Computed values

HSE06 run on monoclinic C5H13ClN2O2S [P21/m] finished: calculated smallest direct band-gap energy Eg,dir = 6.88 eV, calculated band gap with SOC = 6.88 eV
HSE06 run on cubic CuNH3Cl [I213] finished: calculated smallest direct band-gap energy Eg,dir = 4.50 eV
HSE06 run on cubic IrCoSb6 [Pn-3] finished: calculated smallest direct band-gap energy Eg,dir = 0.44 eV, calculated band gap with SOC = 0.41 eV
HSE06 run on monoclinic C5H8AgBrN2 [C2/c] finished: calculated smallest direct band-gap energy Eg,dir = 4.07 eV, calculated band gap with SOC = 3.99 eV
HSE06 run on monoclinic Os3UK2O12 [C2] finished: calculated smallest direct band-gap energy Eg,dir = 0.72 eV
GW (G₀W₀@r²SCAN) run on tetragonal SnCd2GeP4 [I-4] finished: calculated smallest direct band-gap energy Eg,dir = 1.37 eV, quasiparticle residue at the top of the valence band = 0.76, QP weight at the CBM = 0.78, calculated band gap with SOC = 1.36 eV, calculated direct gap Eg,dir with spin-orbit coupling included = 1.36 eV
HSE06 run on orthorhombic silver antimony disulfide [Pnma] finished: calculated smallest direct band-gap energy Eg,dir = 1.56 eV; vs measured: AgSbS2 (miargyrite, monoclinic, Cc): band gap 1.72 eV (powder, diffuse reflectance spectroscopy)
HSE06 run on monoclinic C7H8KNO3 [P21/c] finished: calculated smallest direct band-gap energy Eg,dir = 4.23 eV, calculated band gap with SOC = 4.19 eV